Calculated properties

Crystal & Space group & Case & Theory & Remark & Result & experiment \\
\hline
CrUOSe$_2$ & C2/m & - & r²SCAN & - & plasma frequency ω$_p$ 1.31 eV; root-mean-square Fermi velocity 1.30 ×10⁵ m/s; interconnect figure of merit ρλ 48.4 ×10⁻¹⁶ Ω m²; minimum plasma frequency 0.66 eV; maximum plasma energy ħω_p 1.74 eV; ρλ product along the best axis 32.4 ×10⁻¹⁶ Ω m² & - \\
Ni2In-type CaH2 & P63/mmc & - & r²SCAN & - & enthalpy of formation -0.61 eV atom⁻¹ & CaH2 (Pnma): formation enthalpy -188 kJ/mol, or -0.649 eV/atom (298 K, calorimetry) \\
Ti$_2$AlN(0001) grown on V$_3$Sb(100) & - & - & r2SCAN+rVV10 & - & work of separation W$_{sep}$ 4.30 J/m2; minimum distance across the interface d$_{min}$ 2.72 Å; V$_{CPD}$ 0.84 eV & - \\
HfTi$_5$O$_{12}$ & Cmmm & - & r2SCAN with independent particles and HSE06's gap, at long wavelengths & - & long-wavelength birefringence in the independent-particle approximation 0.190; static refractive index in the independent-particle approximation 2.37 & - \\
Y$_6$ZnSn$_2$ & P-62m & - & r²SCAN & - & B$_0$ 59 GPa & - \\
W$_2$CoPt & I4/mmm & - & r²SCAN & - & per-atom electron population of the occupied W(5d) states 5.0; DOS-weighted average of E − E$_F$ over occupied W 5d states -3.23 eV; per-atom electron population of the occupied Co(3d) states 7.8; DOS-weighted average of E − E$_F$ over occupied Co 3d states -2.32 eV; per-atom electron population of the occupied Pt(5d) states 8.8; DOS-weighted average of E − E$_F$ over occupied Pt 5d states -4.71 eV & - \\
Pm-3m ScAl3(100) on I-42d AgAlS2(101) & - & - & r2SCAN+rVV10 & this method failed a lab check: work of separation & work of separation W$_{sep}$ 1.58 J/m2 & - \\
Li2Sc2Pd2PbSn & P-4m2 & - & r²SCAN & - & effective mass of conduction electrons within the a–b plane 0.85 m₀; electron effective mass along c 0.93 m₀ & - \\
RbTlZn$_2$Sb$_2$ & P-3m1 & (11-20) surface plane, 6.8 Å thick & HSE06 & - & computed direct band gap 0.954 eV & - \\
CeAu2In & Fm-3m & - & AM05 & - & computed E$_{gap}$ 0.00 eV & - \\
V2O5 & P4/nmm & - & G₀W₀@r2SCAN & - & G0W0 Fermi surface complexity factor for electrons 4.1; G0W0 electron effective mass along the lightest direction 1.16 m₀; assured G₀W₀ conduction-band complexity factor 2.3; assured electron density-of-states effective mass (G0W0) 2.68 m₀ & - \\
YGe$_2$ & P2$_1$/m & - & r²SCAN & - & lattice parameter along the a axis 3.973 Å; lattice parameter b 3.877 Å; unit-cell parameter c 8.613 Å; crystallographic density D$_x$ 6.025 g/cm³; average nearest-neighbor distance ⟨d$_{NN}$⟩ 2.743 Å; mean separation ⟨d⟩ between germanium and its 2 closest neighbors 2.637 Å & - \\
SrCaMgSbAs & Cmc2$_1$ & Ni substituting for Mg (Ni$_\text{Mg}$) & r2SCAN+rVV10 with HSE06 band edges & - & unpaired-electron count n$_{unp}$ at a net charge of +1 3; unpaired-electron count n$_{unp}$ at a net charge of 0 2; unpaired-electron count n$_{unp}$ at a net charge of -1 1 & - \\
MoGeSi & Pnma & - & r²SCAN & - & crystallographic density D$_x$ 7.32 g/cm³; formation energy with respect to competing phases -7 meV atom⁻¹; cohesive energy 5.04 eV atom⁻¹; density of states at the Fermi level 0.10 per eV per atom & - \\
RbPrSe2 & R-3m & - & MACE-MPA-0 (machine-learned potential) & - & cell volume per atom 34.0 Å3/atom & volume 32.34 Å³/atom (153 K, diffraction) \\
CoNi & C2/m & - & r²SCAN & - & average partial charge on cobalt by Bader partitioning 0.12 e; average partial charge on nickel by Bader partitioning -0.12 e & - \\